Simulation summary

Task: estimate the PET-OMAD-S (machine-learned potential) result for Zn$_3$CdSe$_4$ in Cm.
Answer: α$_V$/3 (300 K) 6.747 ×10⁻⁶ K⁻¹, overall Grueneisen parameter (T = 300 K) 0.712, constant-pressure heat capacity at 300 K 191.20 J/(mol K) and third-law entropy at 298.15 K 308.56 J/(mol K)

Task: estimate the PET-OMAD-S (machine-learned potential) result for Y$_2$CdHg in P4/mmm.
Answer: α$_V$/3 (300 K) 15.66 ×10⁻⁶ K⁻¹, overall Grueneisen parameter (T = 300 K) 1.808, constant-pressure heat capacity at 300 K 100.44 J/(mol K) and third-law entropy at 298.15 K 191.32 J/(mol K)

Q: What does PBEsol give for Na$_4$ICl$_3$ in Pm$\bar{3}$m?
A: The α$_V$/3 (300 K) is 50.49 ×10⁻⁶ K⁻¹, the overall Grueneisen parameter (T = 300 K) is 2.103, the constant-pressure heat capacity at 300 K is 212.08 J/(mol K) and the third-law entropy at 298.15 K is 339.76 J/(mol K).

Q: What does PBEsol give for TaTiRh$_6$ in Fm$\bar{3}$m?
A: The α$_V$/3 (300 K) is 7.537 ×10⁻⁶ K⁻¹, the overall Grueneisen parameter (T = 300 K) is 2.211, the constant-pressure heat capacity at 300 K is 194.00 J/(mol K) and the third-law entropy at 298.15 K is 247.84 J/(mol K).

Q: What does PET-OMAD-S (machine-learned potential) give for MgO?
A: The α$_V$/3 (300 K) is 10.93 ×10⁻⁶ K⁻¹, the overall Grueneisen parameter (T = 300 K) is 1.603, the constant-pressure heat capacity at 300 K is 37.92 J/(mol K) and the third-law entropy at 298.15 K is 27.68 J/(mol K).
Experimentally, it has a linear thermal expansion coefficient of 11 10⁻⁶/K (polycrystal, 293 K), a Grüneisen parameter of 1.54 (periclase, 298 K), a heat capacity of 37.38 J/(mol K) (300 K) and a standard entropy of 26.94 J/(mol K) (periclase, 298 K).

Q: What does PET-OMAD-S (machine-learned potential) give for HfTiNi$_2$Sn$_2$ in P$\bar{4}$m2?
A: The α$_V$/3 (300 K) is 9.669 ×10⁻⁶ K⁻¹, the overall Grueneisen parameter (T = 300 K) is 1.667, the constant-pressure heat capacity at 300 K is 142.32 J/(mol K) and the third-law entropy at 298.15 K is 189.96 J/(mol K).

Q: What does PBE give for zinc-blende BeS in F-43m?
A: The α$_V$/3 (300 K) is 6.438 ×10⁻⁶ K⁻¹, the overall Grueneisen parameter (T = 300 K) is 0.865, the constant-pressure heat capacity at 300 K is 36.58 J/(mol K) and the third-law entropy at 298.15 K is 30.36 J/(mol K).
When BeS (F-43m) is measured, the heat capacity is 34 J/(mol K) (298 K) and the standard entropy is 34 J/(mol K) (298 K).

Q: What does PBEsol give for B1 MgS (under an applied pressure of 5 GPa)?
A: The α$_V$/3 (300 K) is 11.16 ×10⁻⁶ K⁻¹, the overall Grueneisen parameter (T = 300 K) is 1.488, the constant-pressure heat capacity at 300 K is 44.72 J/(mol K) and the third-law entropy at 298.15 K is 46.60 J/(mol K).
As measured, MgS (Fm-3m) at ambient pressure has a heat capacity of 45.6 J/(mol K) (298 K). As measured, MgS (cubic, Fm-3m) at ambient pressure has a linear thermal expansion coefficient of 14.6 10⁻⁶/K and a standard entropy of 50.3 J/(mol K) (298 K).

Task: estimate the PBEsol result for rocksalt ZrC (under an applied pressure of 16 GPa).
Answer: α$_V$/3 (300 K) 3.869 ×10⁻⁶ K⁻¹, overall Grueneisen parameter (T = 300 K) 1.392, constant-pressure heat capacity at 300 K 36.16 J/(mol K) and third-law entropy at 298.15 K 29.80 J/(mol K)
As measured, ZrC (Fm-3m) at ambient pressure has a linear thermal expansion coefficient of 6.6 10⁻⁶/K (ceramic, mean up to this temperature), a heat capacity of 37.899 J/(mol K) (single crystal, 298.15 K) and a standard entropy of 33.3 J/(mol K) (298 K).

Q: What does PBEsol give for RuPd in P4/mmm?
A: The α$_V$/3 (300 K) is 9.853 ×10⁻⁶ K⁻¹, the overall Grueneisen parameter (T = 300 K) is 2.734, the constant-pressure heat capacity at 300 K is 50.50 J/(mol K) and the third-law entropy at 298.15 K is 67.74 J/(mol K).

Q: What does LDA give for rocksalt TaC in Fm$\bar{3}$m?
A: The α$_V$/3 (300 K) is 5.199 ×10⁻⁶ K⁻¹, the overall Grueneisen parameter (T = 300 K) is 1.986, the constant-pressure heat capacity at 300 K is 37.16 J/(mol K) and the third-law entropy at 298.15 K is 41.22 J/(mol K).
When it is measured, the linear thermal expansion coefficient is 6.3 10⁻⁶/K (mean), the heat capacity is 36.6 J/(mol K) (cubic) and the standard entropy is 42.37 J/(mol K) (298 K).

Task: estimate the LDA result for rocksalt NbC.
Answer: α$_V$/3 (300 K) 5.388 ×10⁻⁶ K⁻¹, overall Grueneisen parameter (T = 300 K) 1.913, constant-pressure heat capacity at 300 K 37.22 J/(mol K) and third-law entropy at 298.15 K 34.50 J/(mol K)
Experimentally, it has a linear thermal expansion coefficient of 6.84 10⁻⁶/K (face-centred cubic), a heat capacity of 36.74 J/(mol K) (296.11 K) and a standard entropy of 35.4 J/(mol K) (298 K).

Q: What does PET-OMAD-S (machine-learned potential) give for L12 TaIr3 in Pm-3m?
A: The α$_V$/3 (300 K) is 5.964 ×10⁻⁶ K⁻¹, the overall Grueneisen parameter (T = 300 K) is 2.131, the constant-pressure heat capacity at 300 K is 96.64 J/(mol K) and the third-law entropy at 298.15 K is 137.84 J/(mol K).

Q: What does PET-OMAD-S (machine-learned potential) give for Ta3NbP4 in C2?
A: The α$_V$/3 (300 K) is 6.117 ×10⁻⁶ K⁻¹, the overall Grueneisen parameter (T = 300 K) is 1.529, the constant-pressure heat capacity at 300 K is 174.64 J/(mol K) and the third-law entropy at 298.15 K is 196.64 J/(mol K).

Task: estimate the PET-OMAD-S (machine-learned potential) result for BaPb$_3$F$_8$ in Pm$\bar{3}$m.
Answer: α$_V$/3 (300 K) 29.13 ×10⁻⁶ K⁻¹, overall Grueneisen parameter (T = 300 K) 2.879, constant-pressure heat capacity at 300 K 305.0 J/(mol K) and third-law entropy at 298.15 K 450.4 J/(mol K)

Q: What does PBEsol give for Sn$_3$PbSe$_4$ in Pm$\bar{3}$m?
A: The α$_V$/3 (300 K) is 22.64 ×10⁻⁶ K⁻¹, the overall Grueneisen parameter (T = 300 K) is 2.571, the constant-pressure heat capacity at 300 K is 206.48 J/(mol K) and the third-law entropy at 298.15 K is 387.36 J/(mol K).

Task: estimate the PBEsol result for antifluorite Na$_2$S.
Answer: α$_V$/3 (300 K) 25.73 ×10⁻⁶ K⁻¹, overall Grueneisen parameter (T = 300 K) 1.342, constant-pressure heat capacity at 300 K 72.72 J/(mol K) and third-law entropy at 298.15 K 95.73 J/(mol K)
In experiments on it, the heat capacity is 82.8 J/(mol K) (298 K) and the standard entropy is 94.1 J/(mol K) (298 K).

Q: What does PBEsol give for Ir?
A: The α$_V$/3 (300 K) is 6.080 ×10⁻⁶ K⁻¹, the overall Grueneisen parameter (T = 300 K) is 2.466, the constant-pressure heat capacity at 300 K is 24.88 J/(mol K) and the third-law entropy at 298.15 K is 35.05 J/(mol K).
As measured, it has a linear thermal expansion coefficient of 6.6 10⁻⁶/K (fcc, 293 K), a Grüneisen parameter of 1.97, a heat capacity of 25.9 J/(mol K) (fcc) and a standard entropy of 8.48 cal/(mol K) (fcc, 298 K).

Q: What does PBEsol give for β-SnTe?
A: The α$_V$/3 (300 K) is 18.73 ×10⁻⁶ K⁻¹, the overall Grueneisen parameter (T = 300 K) is 2.105, the constant-pressure heat capacity at 300 K is 50.96 J/(mol K) and the third-law entropy at 298.15 K is 100.26 J/(mol K).
Experiment gives it a linear thermal expansion coefficient of 20.8 10⁻⁶/K (300 K), a heat capacity of 12.422 cal/(mol K) (298 K) and a standard entropy of 101.3 J/(mol K) (298 K).

Q: What does PET-OMAD-S (machine-learned potential) give for rock-salt CsCl in Fm-3m?
A: The α$_V$/3 (300 K) is 43.49 ×10⁻⁶ K⁻¹, the overall Grueneisen parameter (T = 300 K) is 1.862, the constant-pressure heat capacity at 300 K is 52.82 J/(mol K) and the third-law entropy at 298.15 K is 105.54 J/(mol K).
As measured, CsCl (CsCl structure, Pm-3m) has a linear thermal expansion coefficient of 46.6 10⁻⁶/K (300 K, X-ray) and a heat capacity of 52.46 J/(mol K) (299 K). As measured, CsCl (Pm-3m) has a Grüneisen parameter of 1.97 (at normal volume (V/V0 = 1)) and a standard entropy of 101.17 J/(mol K) (298 K).

Q: What does PET-OMAD-S (machine-learned potential) give for Sc$_2$NiPd in Fm$\bar{3}$m?
A: The α$_V$/3 (300 K) is 13.63 ×10⁻⁶ K⁻¹, the overall Grueneisen parameter (T = 300 K) is 1.902, the constant-pressure heat capacity at 300 K is 97.32 J/(mol K) and the third-law entropy at 298.15 K is 148.68 J/(mol K).

Task: estimate the PET-OMAD-S (machine-learned potential) result for Mg$_4$NiAg$_3$Sb$_4$ in P$\bar{4}$3m.
Answer: α$_V$/3 (300 K) 17.52 ×10⁻⁶ K⁻¹, overall Grueneisen parameter (T = 300 K) 1.910, constant-pressure heat capacity at 300 K 294.8 J/(mol K) and third-law entropy at 298.15 K 450.2 J/(mol K)

Task: estimate the PET-OMAD-S (machine-learned potential) result for BaPbMo$_2$O$_8$ in I$\bar{4}$.
Answer: α$_V$/3 (300 K) 16.80 ×10⁻⁶ K⁻¹, overall Grueneisen parameter (T = 300 K) 1.542, constant-pressure heat capacity at 300 K 241.4 J/(mol K) and third-law entropy at 298.15 K 319.3 J/(mol K)

Q: What does PBEsol give for B2 IrAl in Pm-3m (at 2.5 GPa)?
A: The α$_V$/3 (300 K) is 7.286 ×10⁻⁶ K⁻¹, the overall Grueneisen parameter (T = 300 K) is 2.041, the constant-pressure heat capacity at 300 K is 45.18 J/(mol K) and the third-law entropy at 298.15 K is 53.60 J/(mol K).

Task: estimate the PBEsol result for SnGe$_3$O$_8$ in Immm.
Answer: α$_V$/3 (300 K) 5.735 ×10⁻⁶ K⁻¹, overall Grueneisen parameter (T = 300 K) 1.220, constant-pressure heat capacity at 300 K 216.0 J/(mol K) and third-law entropy at 298.15 K 187.7 J/(mol K)

Q: What does PBE give for B2 NiAl?
A: The α$_V$/3 (300 K) is 12.83 ×10⁻⁶ K⁻¹, the overall Grueneisen parameter (T = 300 K) is 1.967, the constant-pressure heat capacity at 300 K is 46.48 J/(mol K) and the third-law entropy at 298.15 K is 53.50 J/(mol K).
As measured, it has a linear thermal expansion coefficient of 14.5 10⁻⁶/K (mean up to 600 C), a heat capacity of 10.984 cal/(mol K) (298 K) and a standard entropy of 12.93 cal/(mol K) (CsCl type, 298 K).

Q: What does PBEsol give for NaCl-type KBr?
A: The α$_V$/3 (300 K) is 38.58 ×10⁻⁶ K⁻¹, the overall Grueneisen parameter (T = 300 K) is 1.589, the constant-pressure heat capacity at 300 K is 51.72 J/(mol K) and the third-law entropy at 298.15 K is 95.62 J/(mol K).
In the lab, KBr (Fm-3m) shows a linear thermal expansion coefficient of 38 10⁻⁶/K (rock-salt, 300 K), a Grüneisen parameter of 1.49 (high-temperature limit, thermal expansion data), a heat capacity of 52.3 J/(mol K) (298 K) and a standard entropy of 95.94 J/(mol K) (single crystal, 298.15 K, adiabatic calorimetry).

Task: estimate the PET-OMAD-S (machine-learned potential) result for zincblende BP in F$\bar{4}$3m.
Answer: α$_V$/3 (300 K) 2.769 ×10⁻⁶ K⁻¹, overall Grueneisen parameter (T = 300 K) 0.610, constant-pressure heat capacity at 300 K 30.28 J/(mol K) and third-law entropy at 298.15 K 21.54 J/(mol K)
Experimentally, BP (F-43m) has a linear thermal expansion coefficient of 3.65 10⁻⁶/K (zincblende), a heat capacity of 30.25 J/(mol K) (zincblende, 298.15 K) and a standard entropy of 27 J/(mol K).

Q: What does PET-OMAD-S (machine-learned potential) give for rock-salt ScBi in Fm-3m?
A: The α$_V$/3 (300 K) is 14.45 ×10⁻⁶ K⁻¹, the overall Grueneisen parameter (T = 300 K) is 1.673, the constant-pressure heat capacity at 300 K is 49.04 J/(mol K) and the third-law entropy at 298.15 K is 80.66 J/(mol K).

Task: estimate the PET-OMAD-S (machine-learned potential) result for TlI in Fm-3m.
Answer: α$_V$/3 (300 K) 39.00 ×10⁻⁶ K⁻¹, overall Grueneisen parameter (T = 300 K) 1.938, constant-pressure heat capacity at 300 K 53.04 J/(mol K) and third-law entropy at 298.15 K 129.24 J/(mol K)
As measured, TlI (Cmcm) has a linear thermal expansion coefficient of 45 10⁻⁶/K (300 K) and a heat capacity of 52.51 J/(mol K) (298 K). As measured, TlI (orthorhombic, Cmcm) has a Grüneisen parameter of 3.27 (macroscopic). As measured, TlI (α) has a standard entropy of 30.52 cal/(mol K) (298 K).

Task: estimate the LDA result for Nb.
Answer: α$_V$/3 (300 K) 6.929 ×10⁻⁶ K⁻¹, overall Grueneisen parameter (T = 300 K) 1.645, constant-pressure heat capacity at 300 K 25.01 J/(mol K) and third-law entropy at 298.15 K 35.27 J/(mol K)
As measured, it has a linear thermal expansion coefficient of 7.1 10⁻⁶/K (295 K), a Grüneisen parameter of 1.6 (bcc), a heat capacity of 24.6 J/(mol K) (bcc) and a standard entropy of 36.4 J/(mol K) (bcc, 298.15 K).

Q: What does PET-OMAD-S (machine-learned potential) give for Hf2CN in P4/mmm?
A: The α$_V$/3 (300 K) is 6.434 ×10⁻⁶ K⁻¹, the overall Grueneisen parameter (T = 300 K) is 1.760, the constant-pressure heat capacity at 300 K is 77.56 J/(mol K) and the third-law entropy at 298.15 K is 83.28 J/(mol K).